Ag$_2$CuSiTe$_4$ (I$\bar{4}$, #82) was studied in r²SCAN+rVV10, where its DOS(E$_F$) (with SOC) equals 0.67 per eV per atom.
Within DFT-r2SCAN, Y$_2$Rh$_3$CuGa$_4$ (P$\bar{4}$m2, #115) is found to have a spectral width of the indefinite-permittivity range of 0.00 eV and an avg. Im ε$_{inter}$ for λ from 800 to 2500 nm of 42.
La$_3$Ni$_4$In$_2$ (C2/m, #12) was studied in DFT-r2SCAN, where its nearest-neighbour Ni–Ni distance equals 2.51 Å, its Ni–In nearest-neighbor distance equals 2.59 Å and its La–Ni nearest-neighbor distance equals 2.79 Å.
Interstitial Ba diffusion in Ba$_2$Sr$_2$Bi$_2$O (I4/mmm, #139) (ion charge: 2, path: the easiest) was studied in HSE06 on a learned potential's paths, where its migration energy equals 0.97 eV.
R-3m CdCN2(01-12) on Pm-3m SrTiO3(100) was studied in r²SCAN+rVV10, where its ideal work of separation equals 1.08 J/m2, its minimum interfacial distance equals 2.21 Å and its interface dipole Δ equals -0.49 eV.
Within r²SCAN+rVV10, AgSe$_2$O$_5$ (C2/c, #15) is found to have a first moment of the normalized silver partial phonon density of states of 136 1/cm, a first moment of the normalized selenium partial phonon density of states of 246 1/cm and a first moment of the normalized oxygen partial phonon density of states of 417 1/cm.
LaRhGa$_4$ (Cmcm, #63) was studied in DFT-r2SCAN, where its average volume per atom equals 19 Å³/atom.
Within DFT-r2SCAN, LaMnRuAs$_2$ (I$\bar{4}$m2, #119) is found to have an electric field gradient V$_{zz}$ at As of -6.05 ×10²¹ V/m², a η$_Q$(As) of 0.57, an As quadrupolar coupling constant C$_Q$ (absolute value) of 45.5 MHz and a highest NQR transition frequency for As of 24.0 MHz.
Zr$_5$Co (P4/mmm, #123) was studied in r²SCAN+rVV10, where its density of states within about 0.2 eV of the Fermi energy equals 1.041 states/eV per atom.
Within r²SCAN+U+rVV10, VSbO$_4$Se (P2$_1$, #4) is found to have a formation energy of -1.7 eV per atom.
the Zr$_2$Si/Si(100) interface, with In segregation was studied in r²SCAN with HSE06 band edges (remark: this method failed its lab check), where its φ$_{Bn}$ equals 0.40 eV and its φ$_{Bp}$ equals 0.72 eV.
La$_7$Ag (Fm$\bar{3}$m, #225) was studied in DFT-r2SCAN, where its plasma energy equals 3.00 eV, its Fermi velocity v$_F$ (rms) equals 3.00 ×10⁵ m/s and its ρ$_0$ × λ equals 18.0 ×10⁻¹⁶ Ω m².
Within DFT-r2SCAN, Ti$_2$Nb$_3$C (C2, #5) is found to have a formation energy of -0.3 eV per atom.
Within DFT-r2SCAN, Pr$_4$Pd$_{10}$In$_{21}$ (C2/m, #12) is found to have an In 5p PDOS per atom integrated over occupied states of 2.0 and a DOS-weighted average of E − E$_F$ over occupied In 5p states of -3.18 eV.
V$_7$Al (R$\bar{3}$m, #166) was studied in DFT-r2SCAN, where its shear modulus μ equals 52.8 GPa, its elastic modulus (E) equals 139 GPa, its negative ratio of transverse to axial strain equals 0.32, its density equals 5.84 g/cm³, its bulk modulus under hydrostatic loading equals 125 GPa and its universal elastic anisotropy index equals 0.05.
RhSbSe (Pca2$_1$, #29) was studied in DFT-r2SCAN, where its E_above_hull equals 0.0 meV atom⁻¹, its cohesive energy per atom equals 4.14 eV per atom, its density equals 8.36 g/cm³ and its formation energy E$_f$ calculated with spin–orbit coupling (SOC) equals -0.635 eV per atom. As measured, RhSbSe (pyrite type, P213) has a density of 8.56 g/cm³ (298 K, ordered, X-ray density).
Mg17Zn11Al (Cm) was studied in DFT-r2SCAN, where its nearest-neighbour Zn–Zn distance equals 2.58 Å, its Zn–Al nearest-neighbor distance equals 2.62 Å, its Mg–Zn nearest-neighbor distance equals 2.78 Å, its Mg–Al nearest-neighbor distance equals 2.84 Å and its nearest-neighbour Mg–Mg distance equals 2.95 Å.
C$_8$H$_8$BiCl$_3$N$_4$ (P$\bar{1}$, #2) was studied in r²SCAN+rVV10, where its Bi 6s PDOS per atom integrated over occupied states equals 2.0, its centroid of the occupied Bi 6s PDOS (E$_{VBM}$ = 0) equals -8.71 eV, its Bi 6p PDOS per atom integrated over occupied states equals 1.5, its centroid of the occupied Bi 6p PDOS (E$_{VBM}$ = 0) equals -3.19 eV, its C 2p PDOS per atom integrated over occupied states equals 2.8 and its centroid of the occupied C 2p PDOS (E$_{VBM}$ = 0) equals -5.52 eV.
CaInIrO$_6$ (P$\bar{3}$1c, #163) was studied in DFT-r2SCAN, where its net magnetic moment μ equals 0.2 μ_B/atom.
the praseodymium aluminum silicide PrAl₂Si₂ (P3̄m1) was studied in DFT-r2SCAN (remark: metallic, and in good metals electrons carry most of the heat), where its electronic thermal conductivity LσT at room temperature (Wiedemann–Franz) equals 40 W m-1 K-1, its ratio of bulk to shear moduli (K/G) equals 1.80, its compressional wave velocity equals 5.96 km s⁻¹, its transverse wave speed c$_T$ equals 3.37 km s⁻¹, its mean sound speed equals 3.75 km s⁻¹, its Θ$_D$ equals 402 K and its lower limit of lattice thermal conductivity equals 0.92 W m-1 K-1.
Cs$_2$BeSnTe$_4$ (C2/c, #15) was studied in DFT-r2SCAN, where its calculated band gap equals 0.8 eV.
Within DFT (LDA), HfTiSe4 (C2/m) is found to have a calculated band gap of 0.0 eV.
Bi$_4$MnFe$_3$O$_{12}$ (P1, #1) was studied in r²SCAN+U, where its net magnetic moment μ equals 0.1 μ_B/atom.
Within DFT-r2SCAN, SrZnOSe (P2$_1$2$_1$2$_1$, #19) is found to have a Zn 3d PDOS per atom integrated over occupied states of 9.9, a centroid of the occupied Zn 3d PDOS (E$_{VBM}$ = 0) of -5.71 eV, an O 2p PDOS per atom integrated over occupied states of 5.4, a centroid of the occupied O 2p PDOS (E$_{VBM}$ = 0) of -2.45 eV, a Se 4p PDOS per atom integrated over occupied states of 5.3 and a centroid of the occupied Se 4p PDOS (E$_{VBM}$ = 0) of -1.46 eV.
CaNpO4 (C2/m) was studied in DFT-r2SCAN, where its N$_v$ at room temperature equals 2.3e+20 per cm³, its VB1–VB2 splitting in the spin channel of the VBM equals 1.14 eV and its absolute VBM↑–VBM↓ separation equals 1.23 eV.
Na$_6$MnS$_4$ (P6$_3$mc, #186) was studied in DFT-r2SCAN, where its rms atomic displacement of sodium per Cartesian direction at 0 K equals 0.074 Å, its rms atomic displacement of manganese per Cartesian direction at 0 K equals 0.049 Å and its rms atomic displacement of sulfur per Cartesian direction at 0 K equals 0.059 Å.
Ba$_3$Sn$_2$P$_4$ (P2$_1$/c, #14) was studied in derived from AMSET without the carriers' screening of phonons (r²SCAN's bands fitted to HSE06's, with spin-orbit coupling), and from the phonons' Boltzmann equation (r²SCAN+rVV10), where its p-type zT_max at 600 K with κ$_{lat}$ extrapolated from 300 K equals 0.121.
CuSn (P21/m) was studied in DFT-r2SCAN, where its average volume per atom equals 18 Å³/atom. As measured, CuSn (P63/mmc) has a volume of 19.33 Å³/atom (diffraction).
CsInBiH (P3m1, #156) (-1% biaxial strain in the (0001) plane) was studied in DFT-r2SCAN, where its average volume per atom equals 33 Å³/atom.
Within DFT-r2SCAN, FeRhPt$_2$ (P4/mmm, #123) is found to have an average volume per atom of 14 Å³/atom.
Ba2YMnTe5 (Cmc21) was studied in r²SCAN+rVV10, where its electric field gradient V$_{zz}$ at Y equals -1.65 ×10²¹ V/m², its η$_Q$(Y) equals 0.94, its electric field gradient V$_{zz}$ at Mn equals 0.73 ×10²¹ V/m², its η$_Q$(Mn) equals 0.63, its Mn quadrupolar coupling constant C$_Q$ (absolute value) equals 5.85 MHz and its highest NQR transition frequency for Mn equals 1.65 MHz.
Within DFT-r2SCAN, PaPdPN (P4/nmm) is found to have a calculated band gap of 0.0 eV.